Computed values

Calculations on trigonal CaCePd2P2 [P-3m1, No. 164] with r²SCAN yield a cell volume per atom of 20 Å^3/atom. With r2SCAN+rVV10, we obtain for monoclinic Cs2RbTl3Br6 [C2/m, No. 12] an E_form of -1.5 eV per atom. Calculations on P_{O} (site 1 of 3) in monoclinic Cs2CO3 [P2_1/c, No. 14] (1 in 12) with GGA-PBEsol yield a total spin magnetic moment of the cell of 1 μ_B and a largest on-site spin moment of 0.239 μ_B. With r²SCAN, we obtain for a chemically disordered alloy of Cr3Ge0.75Ir0.25 [Pm-3n, No. 223] an average first-neighbour Cr–Ge interatomic distance of 2.64 Å and an average first-neighbour Cr–Ir interatomic distance of 2.65 Å. Calculations on F vacancy in CdSnF6 [R-3] with r2SCAN with HSE06 band edges yield a zero-phonon energy for hole capture at a centre of charge -1 of 4.70 eV, an E_rel (h⁺ capture at q = -1) of 1.58 eV, an average phonon energy for hole capture in charge state -1 of 39 meV, a classical nonradiative hole-trapping barrier (defect charge -1 before capture) of 1.53 eV, a luminescence band maximum for radiative capture of a hole by the defect with charge -1 of 3.11 eV and a PL band width W(300 K) for hole capture by the -1 state of 0.73 eV. Calculations on trigonal CsSrBiBr6 [P312, No. 149] with r2SCAN+rVV10 yield a Bi–Br nearest-neighbor distance of 2.87 Å, a Sr–Br nearest-neighbor distance of 3.04 Å and a Cs–Br nearest-neighbor distance of 3.56 Å. With r²SCAN, we obtain for Bi2InS4 [Pbam] a Fermi-level DOS projected onto Bi 6s orbitals (per eV per Bi atom) of 0.010, a Fermi-level DOS projected onto Bi 6p orbitals (per eV per Bi atom) of 0.79, a Fermi-level DOS projected onto In 5s orbitals (per eV per In atom) of 0.19, a Fermi-level DOS projected onto In 5p orbitals (per eV per In atom) of 0.072 and a Fermi-level DOS projected onto S 3p orbitals (per eV per S atom) of 0.20. Calculations on hexagonal NbFeAs [P-62m, No. 189] with PET-OMat-S (machine-learned potential) (remark: not the ground state) yield a polycrystalline shear modulus in the Voigt-Reuss-Hill approximation of 73.27 GPa, a modulus of elasticity (Hill average) of 189.7 GPa, a single-crystal elastic constant C11 of 239.3 GPa, a single-crystal elastic constant C12 of 92.43 GPa, a single-crystal elastic constant C13 of 121.7 GPa and a single-crystal elastic constant C33 of 233.7 GPa. Calculations on F_{Se} in monoclinic AsSe2 [C2, No. 5] (site 4c at 0.17 0.79 0.85) with HSE06 yield a trap level Et − Ev (+1/0) of 1.17 eV, a donor ionization energy (+1/0) of 0.59 eV, an acceptor ionization energy (0/-1) of 1.18 eV and a trap depth Ec − Et (0/-1) of 0.58 eV. Calculations on trigonal V2Mn4Al3 [P-3m1, No. 164] with r²SCAN yield a cell volume per atom of 14 Å^3/atom. With r2SCAN+SOC, we obtain for tetragonal Ti2FeCo [P4/mmm, No. 123] a magnetization due to electron spin of 0.22 T. Calculations on trigonal Y3SeS2 [P-3m1, No. 164] with r²SCAN yield a visible transmittance T_vis at a film thickness of 10 nm of 75 %, a hyperbolic bandwidth of 0.00 eV and a mean imaginary part of the interband dielectric function from 800 to 2500 nm of 13. Calculations on tetragonal K3IO5 [P4/nmm, No. 129] with r²SCAN yield a hull distance of 18 meV atom⁻¹, a crystal binding energy relative to isolated atoms of 3.24 eV per atom, a density of 3.41 g/cm3 and a spin-orbit-corrected formation energy per atom of -1.228 eV per atom. With r2SCAN+rVV10, we obtain for rhombohedral NaInI2 [R3m, No. 160] a hull distance of 57 meV atom⁻¹, a crystal binding energy relative to isolated atoms of 2.61 eV per atom, a density of 4.42 g/cm3 and a spin-orbit-corrected formation energy per atom of -0.924 eV per atom. Calculations on orthorhombic PtF4 [Cmce, No. 64] with r2SCAN+rVV10 shifted to the HSE06 gap yield a theoretical E_onset − Eg of 0.37 eV, a direct absorption onset at α = 10 μm⁻¹ of 2.48 eV, a coefficient of direct absorption for 589 nm light of 0.051 per μm and an ideal PCE at 0.5 μm absorber thickness (direct transitions only) of 14.0 %. Calculations on trigonal NbMo2Se2Te4 [P3m1, No. 156] (at 1.5 GPa) with r2SCAN+rVV10 yield a DOS within ~0.2 eV of EF of 0.460 states/eV per atom. Calculations on triclinic C18H30N4S2 [P-1, No. 2] with r2SCAN+rVV10 yield an average QTAIM atomic volume of C of 8.8 Å³, an average QTAIM atomic volume of H of 6.9 Å³, an average QTAIM atomic volume of N of 13.6 Å³ and an average QTAIM atomic volume of S of 27.2 Å³. Calculations on H_{i} in cubic Ga3AlN4 [P-43m, No. 215] with r2SCAN with HSE06 band edges yield a trap level Et − Ev (+1/-1) of 2.80 eV and a trap depth Ec − Et (+1/-1) of 0.83 eV. With GGA-PBEsol, we obtain for trigonal Ga3Al3P4N2 [P3m1, No. 156] a single-crystal elastic constant C44 of 46.45 GPa, a Voigt-Reuss-Hill Poisson ratio ν_VRH of 0.282, a Vickers hardness (empirical model) of 7.982 GPa, a vL (polycrystal) of 6.914 km s⁻¹, a polycrystalline transverse sound velocity of 3.812 km s⁻¹ and a Debye temperature derived from elastic moduli of 493.7 K. Calculations on rhombohedral SrBi2HfO6 [R3, No. 146] with r²SCAN (remark: elastically unstable) yield a stiffness coefficient c11 of 109 GPa, a stiffness coefficient c12 of 106 GPa, a stiffness coefficient c13 of 30.4 GPa, a stiffness coefficient c33 of 79.8 GPa, a stiffness coefficient c44 of 20.5 GPa and a stiffness coefficient c14 of 1.1 GPa. With HSE06, we obtain for LaRuSn [P4/nmm] a lowest ω_opt(Γ) (< 0 if imaginary) of 81.13 cm⁻¹. With r²SCAN, we obtain for hexagonal InGaO3 [P63/mmc] (-0.75% uniaxial strain along [11-20]) a lowest ω_opt(Γ) (< 0 if imaginary) of 86.22 cm⁻¹, a mean high-frequency relative permittivity of 4.086 and a long-wavelength index of refraction (isotropic average) of 2.021. With GAM, we obtain for the orthorhombic VAlF5 (001) surface [Immm, No. 71] (11.3 Å film) a largest on-site spin moment of 2.740 μ_B. Calculations on cubic CaH2 [Fm-3m, No. 225] with PBEsol+D3 yield a cell volume per atom of 13 Å^3/atom. When CaH2 (Pnma) is measured, the volume is 11.98 Å³/atom (diffraction).